According to r2SCAN+SOC, electrons in SiAsTe3 (space group R-3) (remark: The undoped crystal's own electrons and holes change the coefficient by 10 μV/K or more up to 10¹⁹ per cm³ at 900 K, and the second set's often at heavier doping and lower temperature too. Those values hang on the gap, and on giving electrons and holes the same relaxation time. r2SCAN usually makes a gap too narrow. HSE06 gives these bands a gap of 0.89 eV) has a highest power factor over relaxation time (300 K) of 12 ×10¹⁰ W/(m K² s), a highest power factor over relaxation time (600 K) of 30 ×10¹⁰ W/(m K² s) and a highest power factor over relaxation time (900 K) of 42 ×10¹⁰ W/(m K² s).
At the r2SCAN+rVV10 level, Ga1 Hg1 In2 P5 Sn1 (space group C222$_1$) shows an energy of formation of -0.23 eV/atom.
At the r2SCAN+SOC level, holes in HfSnO4 (space group Cmmm) shows a highest power factor over relaxation time (300 K) of 5.4 ×10¹⁰ W/(m K² s), a highest power factor over relaxation time (600 K) of 15 ×10¹⁰ W/(m K² s) and a highest power factor over relaxation time (900 K) of 29 ×10¹⁰ W/(m K² s).
At the r2SCAN+rVV10 level, CsCuBr3 (space group C2221) shows a volume of 29.8 Å³/atom. Measurements on it find a volume of 30.98 Å³/atom (diffraction).
According to r2SCAN+rVV10, amorphous Al-doped SiO$_2$ (23 cation % Al) (remark: a learned potential made the glass; the cells have voids) has a harmonic heat capacity (100 K) of 0.262 J/(g K), a harmonic heat capacity (150 K) of 0.416 J/(g K), a harmonic heat capacity (200 K) of 0.546 J/(g K), a harmonic heat capacity (250 K) of 0.655 J/(g K), a harmonic heat capacity (300 K) of 0.747 J/(g K) and a harmonic heat capacity (400 K) of 0.885 J/(g K).
According to GGA-PBEsol, a neutral N-site vacancy in B3 Li1 N6 Sr4 (space group Im$\bar{3}$m) (28-atom host supercell) has a net spin moment of the cell of 0.926 μB and a largest spin moment on one atom of 0.069 μB.
At the r2SCAN0 level, Ca2 Cu1 O3 (space group Immm) shows an energy of formation of -2.45 eV/atom.
According to r²SCAN, Nb7Pd14PtAu5 (space group Cm) has a volume of 15.9 Å³/atom.
According to r²SCAN, YScV2O8 (space group I-4m2) has a field gradient Vzz (Y) of 7.80 ×10²¹ V/m², a field gradient's asymmetry (Y) of 0.00, a field gradient Vzz (Sc) of 2.17 ×10²¹ V/m², a field gradient's asymmetry (Sc) of 0.00, a quadrupole coupling size (Sc) of 11.5 MHz and a highest NQR line (Sc) of 2.47 MHz.
According to r²SCAN, In2 Si1 (space group I4/mcm) (using the In$_2$Al cell parameters) has a lowest optical phonon at the zone centre (negative if imaginary) of -31.15 cm⁻¹.
At the r²SCAN level, Ca4 Ni1 (space group Ibam) shows a resistivity times mean free path along worst axis of 28.3 ×10⁻¹⁶ Ω m² and a spin polarisation of current of 5 %.
According to vdW-DF-C09, Au1 Cu1 Y2 (space group Fm$\bar{3}$m) has a density of states within about 0.2 eV of the Fermi level of 0.555 states/eV per atom and a mean Fermi velocity of 4.370 10⁵ m/s.
According to r2SCAN+U, Cd1 Fe4 La3 O12 (space group Pm) has a largest spin moment within a sphere of 3.80 μB and a best other order less best altermagnet of -28 meV per magnetic atom.
According to r²SCAN, Li1 Mo2 O8 Sb1 (space group C2/c) has a nearest neighbours (Mo–O) of 1.73 Å, a nearest neighbours (Sb–O) of 2.02 Å and a nearest neighbours (Li–O) of 2.07 Å.
At the r²SCAN level, Ba3 Lu4 O9 (space group R32) shows a vibrational free energy (50 K) of 47 meV/atom, a vibrational free energy (100 K) of 43 meV/atom, a vibrational free energy (200 K) of 27 meV/atom, a vibrational free energy (298 K) of 2 meV/atom, a vibrational free energy (600 K) of -115 meV/atom and a vibrational free energy (1000 K) of -327 meV/atom.
According to r²SCAN, Al3 Ni1 Y3 (space group C2/m) has a field gradient Vzz (Ni) of 1.60 ×10²¹ V/m², a field gradient's asymmetry (Ni) of 0.44, a quadrupole coupling size (Ni) of 6.28 MHz and a highest NQR line (Ni) of 3.24 MHz.